Calculated properties

- Sr4GeAs4 [P-43n]: DFT-HSE06 calculated bandgap 1.4 eV
- GeI2 [P63mc], on the lattice of GeAt2: rev-vdW-DF2 calculated bandgap 1.9 eV [lab value: unstrained GeI2 (P-3m1): band gap = 2.59 eV (optical measurement)]
- ScYAuAg [F-43m, cubic]: DFT-r2SCAN calculated bandgap 0.0 eV
- NaRhUSe<sub>3</sub> [Cmcm, orthorhombic]: DFT-HSE06 calculated bandgap 0.0 eV
- MgAg<sub>2</sub>TeSe<sub>4</sub> [Imma, orthorhombic]: BLYP calculated bandgap 0.0 eV
- MgCu<sub>2</sub>In [P4/mmm, tetragonal]: vdW-DF-cx calculated bandgap 0.0 eV
- RbF<sub>4</sub> [P1, triclinic]: DFT-HSE06 calculated bandgap 3.8 eV
- MgNiCo3O8 [R-3m]: DFT-HSE06 calculated bandgap 2.0 eV
- MgCd2Zn2S5 [Imm2], -1% biaxial strain in the (001) plane: DFT-HSE06 calculated bandgap 2.7 eV
- Cs4MoF7 [C2/m]: DFT-HSE06 calculated bandgap 3.9 eV
- Ba9Nb10O30 [P-1]: DFT-r2SCAN calculated bandgap 0.0 eV
- OsBeGe [P3<sub>1</sub>12, trigonal]: DFT-HSE06 calculated bandgap 0.8 eV
- W2Se2STe [Cm]: HISS calculated bandgap 1.0 eV
- Mg0.5Ca0.5CN2 [R-3m], random alloy: DFT-HSE06 calculated bandgap 5.0 eV
- C2H7N3Se2 [P-1]: DD-r2SCANH calculated bandgap 2.7 eV
- Pt<sub>2</sub>Cu<sub>4</sub>Al [R3m, rhombohedral]: DFT-HSE06 calculated bandgap 0.0 eV
- BaBe2CdB2O6F2 [P-3], with the lattice vectors of BaBe2ZnB2O6F2: DD-r2SCANH calculated bandgap 8.5 eV
- UFe4Al8 [I4/mmm, no. 139]: DFT-HSE06 calculated bandgap 0.0 eV
- AgIn<sub>4</sub>Se<sub>5</sub> [I4/m, tetragonal]: DFT-r2SCAN calculated bandgap 0.0 eV
- NaCl-type BaTe, geometry from r2SCAN plus rVV10 nonlocal correlation: PBE0 calculated bandgap 3.0 eV
- NbMo<sub>3</sub>CN<sub>3</sub> [P3m1, trigonal], biaxially strained by +1.6% in the (0001) plane: DFT-r2SCAN calculated bandgap 0.0 eV
- V<sub>3</sub>O<sub>5</sub> [P-1, triclinic]: DFT-HSE06 calculated bandgap 1.8 eV [lab value: V3O5 (monoclinic, low-temperature, P2/c): optical gap = 0.62 eV (below the 430 K transition, optical data)]
- Mo<sub>4</sub>Ru [I4/m, tetragonal]: DFT-HSE06 calculated bandgap 0.0 eV
- Y2RuGe2 [P4/mbm]: DFT-HSE06 calculated bandgap 0.0 eV